Computed values

monoclinic OsHBr₆ [No. 12], at a pressure of 2 GPa by mBEEF => magnetic moment 0.00 μB/atom
tetragonal Fe₂Co₂Ni₂GaAl [No. 115] by r²SCAN => magnetic moment 1.34 μB/atom
hexagonal Co₄PdNi [No. 187], (11-20) face, film 3.8 angstroms in thickness by r²SCAN => magnetic moment 1.52 μB/atom
tetragonal Sr₂CuMn₃P₄ [No. 115] by r²SCAN => magnetic moment 1.31 μB/atom
tetragonal Pt₄AuNi₅ [No. 123] by PBEsol => magnetic moment 0.44 μB/atom
tetragonal Hf₂MoFe₅B₂ [No. 127] by r²SCAN => magnetic moment 0.00 μB/atom
Y3Ni8Pt [R3m] by r²SCAN => magnetic moment 0.13 μB/atom
trigonal Tc₃CO [No. 164] by r²SCAN => magnetic moment 0.00 μB/atom
Ag3GaSiO5 [P3] by r²SCAN => magnetic moment 0.00 μB/atom
L10 CoPt [P4/mmm], +2.4% uniaxial strain along [110], other dimensions held by r²SCAN+SOC => magnetic moment 1.22 μB/atom [experimental value: unstrained CoPt (P4/mmm): net moment 1.2 μB/atom]
trigonal B₂₂P₃SeS₃ [No. 164] by r²SCAN => magnetic moment 0.00 μB/atom
HfTiNbTc [F-43m] by PBEsol => magnetic moment 0.00 μB/atom